Compound, Space group, Case, Method, Result, experimental value
dolomite-type SrSn(BO₃)₂ (10-14) surface, "R-3, No. 148", O termination above O and B, r2SCAN, filled surface states above valence top 0.68 eV; empty surface states below conduction bottom 0.46 eV; tensile surface stress averaged over directions 1.6 N/m, -
Rh₂NbAl, "P4/mmm, No. 123", -, r2SCAN, elastic constant (C11) 399 GPa; elastic constant (C12) 118 GPa; elastic constant (C13) 167 GPa; elastic constant (C33) 354 GPa; elastic constant (C44) 131 GPa; elastic constant (C66) 86.6 GPa, -
Fe2AlB2, Cmmm, +1.8% shear strain between [100] and [001], r2SCAN, magnetic moment 0.60 μB per atom, "Fe2AlB2 (Cmmm): net moment = 0.48 μB/atom (at 2 K, by magnetometry, on a single crystal)"
AlSiP, P3m1, -, HSE06 + spin-orbit coupling, undoped Seebeck coefficient (900 K) -262 μV/K, -